Simulation summary

Measurements on YbNiO3 (P21/c) find a volume of 10.35 Å³/atom (diffraction). Calculations on YbNiO3 (P21/c) with r2SCAN+U yield a V/N of 10.4 A^3/atom.
With r²SCAN, we obtain for Ca2RhPtP2 (Pmc21, orthorhombic) a V/N of 19.4 A^3/atom.
Calculations on C6H11NO2 (Pna21, orthorhombic) (P = 8 GPa) with HSE06+D3 yield a V/N of 6.3 A^3/atom.
Calculations on K2N (Fmmm, orthorhombic) with optB86b-vdW yield a V/N of 39.5 A^3/atom.
Calculations on MgYNi2Ga2 (C2/m, monoclinic) with HSE06 yield a V/N of 16.8 A^3/atom.
With SCAN+rVV10, we obtain for tribasic sodium phosphate (I-42m, tetragonal) a V/N of 13.2 A^3/atom.
Calculations on Cu6TaVSe8 (P-4m2) with PET-OMat-S (machine-learned potential) yield a V/N of 22.8 A^3/atom.
With r²SCAN, we obtain for VCr2Ga2 (C2/m) a V/N of 14.5 A^3/atom.
With OFR2, we obtain for KRhO2 (P-3m1, trigonal) a V/N of 12.7 A^3/atom.
With r2SCAN+rVV10, we obtain for zinc pertechnetate (P-3m1, trigonal) a V/N of 15.2 A^3/atom.
With r²SCAN, we obtain for Sc3PtCuAgSn2Sb (P3m1, trigonal) a V/N of 21.3 A^3/atom.
In the lab, VPd2 (Immm) shows a volume of 14.18 Å³/atom (diffraction). With HSEsol+SOC, we obtain for VPd2 (Immm, orthorhombic) a V/N of 13.6 A^3/atom.